First-principles data

[r2SCAN+rVV10] Na2PtS3 in C2/m: shear modulus = 30 GPa, Young's modulus = 78 GPa
[HSE06 with spin–orbit coupling] InSb2Se in C2/m: undoped conductivity over relaxation time (300 K) = 0.072 ×10¹⁸ per Ω m s, undoped conductivity over relaxation time (600 K) = 0.89 ×10¹⁸ per Ω m s, undoped conductivity over relaxation time (900 K) = 2.8 ×10¹⁸ per Ω m s
[TPSS] NbSnS₂Se₂ in P6̄m2, hexagonal: density of states within about 0.2 eV of the Fermi level = 0.595 states/eV per atom
[BLYP] Au₂CdGeS₃Se in Cm, monoclinic (remark: doubtful: it includes the strain energy of another functional's geometry): energy of formation = -0.18 eV per atom
[r2SCAN+rVV10 and r2SCAN] KHg₂(SO₃)Cl₃ in Cmc2₁, orthorhombic: strongest Raman line = 207 cm-1, strongest Raman line percent of area = 16, strongest Raman line efficiency = 230 ×10⁻⁹ per cm per sr, total Raman efficiency = 1500 ×10⁻⁹ per cm per sr, mean electronic permittivity = 3.28
[DFT-r2SCAN] Ca2RhIrZn in Imm2: energy of formation = -0.48 eV per atom
[DFT-r2SCAN] NbRuRhCu in Pmmm, orthorhombic: volume = 14.0 Å³ per atom
[DFT-r2SCAN] gallium(III) oxide in R3̄, rhombohedral: calculated band gap = 3.53 eV [lab value: Ga2O3 (beta (monoclinic), C2/m): band gap 4.7 eV (XPS O 1s energy loss)]
[r2SCAN+rVV10 with HSE06 band edges] platinum(IV) sulfide in R3̄m, rhombohedral, point defect Cr_Pt (remark: further charges may be stable): unpaired electrons (charge +1) = 1, unpaired electrons (charge -1) = 3
[DFT-PBEsol] ZrSnSe4 in I-4, Ga substituting for Sn, 1 in 5: substitution energy = 0.43 eV
[DFT-r2SCAN] Ga2Al5 in C2/c: mean Bader basin volume (Ga) = 19.6 Å³, mean Bader basin volume (Al) = 15.3 Å³
[DFT-r2SCAN] Pd₂Ag₅ in C2/m, monoclinic: elastic constant (C11) = 177 GPa, elastic constant (C12) = 111 GPa, elastic constant (C13) = 85.9 GPa, elastic constant (C22) = 154 GPa, elastic constant (C23) = 108 GPa, elastic constant (C33) = 179 GPa
[DFT-r2SCAN] TaSn in P2₁3, cubic: absorption of a small sphere in water (400 to 700 nm) = 13 μm²/μm³, absorption of a small sphere in water (700 to 1350 nm) = 5.5 μm²/μm³
[DFT-HSE06] Ba2LaAg5S6 in C2/m, (010) surface, ending in Ba2LaAg5S6 over Ba2LaAg5S6, from the bulk band edges: surface ionization energy = 4.99 eV
[DFT-HSE06] a-O-Hf-Si (16.7 at.% Hf and 16.7 at.% Si, balance O), point defect Oᵢ, mean over sites (remark: this method failed its lab check; a learned potential made the glass): transition level above valence band (+1/0) = 1.12 eV, transition level below conduction band (+1/0) = 4.82 eV, transition level above valence band (0/-1) = 2.27 eV, transition level below conduction band (0/-1) = 3.67 eV, transition level above valence band (-1/-2) = 2.06 eV, transition level below conduction band (-1/-2) = 3.88 eV
[r2SCAN+rVV10] HgXe7I8F56 in C2/m, (10-1) surface: surface energy = 0.24 J/m²